First-principles data

At the r2SCAN+U level, RbCoAsF<sub>6</sub> (P1, #1) shows an effective density of valence states at 300 K of 5.8e+20 per cm³, a distance to the next valence band of its spin of 0.12 eV and a distance to the valence top of the other spin of 0.73 eV. According to PBEsol, Al<sub>5</sub>N<sub>4</sub>As (Imm2, #44) (remark: without LO-TO splitting) has a highest zone-center phonon frequency of 727 cm⁻¹. According to r²SCAN, VNiAl<sub>2</sub> (P4/mmm, #123) has a net magnetic moment of 0.00 μB per atom. According to HSE06, KZn4SbO7 (P63mc) has a calculated band gap of 2.88 eV. According to r²SCAN, AgCu<sub>2</sub>SbS<sub>4</sub> (I-42m, #121) has a vibrational free energy (50 K) of 31 meV/atom, a vibrational free energy (100 K) of 26 meV/atom, a vibrational free energy (200 K) of 5 meV/atom, a vibrational free energy (298 K) of -27 meV/atom, a vibrational free energy (600 K) of -168 meV/atom and a vibrational free energy (1000 K) of -414 meV/atom. According to r²SCAN, the (001) ordered Fe<sub>3</sub>Ga<sub>0.5</sub>Al<sub>0.5</sub> surface (P4/mmm, #123) (outermost layer 2 Fe, subsurface FeAl) has a work function of 4.59 eV. According to r²SCAN, ZrTl<sub>2</sub> (P4/mmm, #123) has a calculated band gap of 0.00 eV. According to r²SCAN, copper monobromide (P6<sub>3</sub>/mmc, #194) has a field gradient Vzz (Cu) of 8.46 ×10²¹ V/m², a field gradient's asymmetry (Cu) of 0.00, a quadrupole coupling size (Cu) of 45.0 MHz, a highest NQR line (Cu) of 22.5 MHz, a field gradient Vzz (Br) of -26.2 ×10²¹ V/m² and a field gradient's asymmetry (Br) of 0.00. According to r2SCAN+rVV10, the BaZnF<sub>4</sub>(010)/CuScS<sub>2</sub>(11-20) interface has a work of separation of 0.71 J/m², a shortest distance across of 2.09 Å and an interface dipole of -1.64 eV. At the vdW-DF-cx level, LiAgAl<sub>2</sub>Se<sub>4</sub> (I-4, #82) shows a bulk modulus of 47 GPa. At the r²SCAN level, Ca4ZnO5 (I4) shows a volume of 13.0 Å³ per atom. According to r2SCAN+rVV10, monolayer α-In2Se3 (octahedral In down) on Ti(0001) (remark: the sheet didn't stay whole) has a unrelaxed work of separation of 6.19 J/m², a spacing of 1.86 Å, a work function of the contact of 4.58 eV and a change of vacuum level on adding the sheet of 0.199 eV. According to r²SCAN, In on Ga's site next to interstitial Ga in beta-Ga2O3 (C2/m) has a binding energy (positive if they attract) (In_Ga(0) + Ga_i(+3) → In_Ga–Ga_i(+3)) of 0.20 eV and a binding energy (positive if they attract) (In_Ga(0) + Ga_i(+1) → In_Ga–Ga_i(+1)) of 0.21 eV. According to r2SCAN+rVV10 with HSE06 band edges, the NiB(010)/4H SiC(10-10) contact (remark: this method failed a lab check: a barrier's change between two metals on one substrate) has an electron barrier of 1.65 eV and a hole barrier of 1.50 eV. At the SevenNet-l3i5 (machine-learned potential) level, CaInCl<sub>3</sub> (Cmcm, #63) shows a volume of 29.6 Å³ per atom. At the HISS+SOC level, the (001) stannous sulfide surface (P4/nmm, #129) (11.5 Å film) shows a calculated smallest direct gap of 1.679 eV. Experiment gives bulk SnS (alpha-SnS, orthorhombic Pnma) a smallest direct gap of 1.3 eV (single crystal, 300 K, spectroscopic ellipsometry). At the r²SCAN level, Sr<sub>2</sub>Pt<sub>4</sub>ZnIn<sub>3</sub> (P-4m2, #115) shows a calculated band gap with spin-orbit coupling of 0.00 eV. At the r²SCAN level, SrYS<sub>2</sub> (R-3m, #166) shows a volume of 23.8 Å³ per atom. According to HSE06, the (01-12) Ba<sub>2</sub>LaSbO<sub>6</sub> surface (R-3, #148) (outermost layer O, subsurface 2 Ba, from the bulk band edges) has a surface electron affinity of -0.89 eV. At the PET-OMat-S (machine-learned potential) level, Fe4PtPd2Ni3 (P4mm) shows an elastic constant C44 of 98.30 GPa, a Poisson's ratio (Hill average) of 0.318, a longitudinal speed of sound in a polycrystal of 5.133 km/s, a transverse speed of sound in a polycrystal of 2.652 km/s and an elastic Debye temperature of 378.7 K. At the r2SCAN+rVV10 level, the (10-12) rubidium magnesium trichloride surface (P6<sub>3</sub>/mmc, #194) (outermost layer half a plane of Cl, subsurface Mg) shows a tensile surface stress averaged over directions of 0.2 N/m. According to r²SCAN, cubic double perovskite Ba<sub>2</sub>GdRuO<sub>6</sub> has an electrons per atom (filled shells, Ru 4d) of 5.5, a band centre from the valence band top (filled shells, Ru 4d) of -4.18 eV, an electrons per atom (filled shells, O 2p) of 5.0 and a band centre from the valence band top (filled shells, O 2p) of -2.54 eV. At the r²SCAN level, MgPtNiIn (F-43m, #216) (+1% uniaxial strain along [111]) shows a lattice constant a of 6.311 Å, a density of 10.38 g/cm³, a mean distance to the nearest neighbour of 2.723 Å, a shortest distance from Mg to its first shell of neighbours of 2.721 Å, a longest distance from Mg to its first shell of neighbours of 2.767 Å and a mean transverse strain of -0.280 %. According to r2SCAN+U, CsAg2CeBr6 (R3) has a net magnetic moment of 0.10 μB per atom.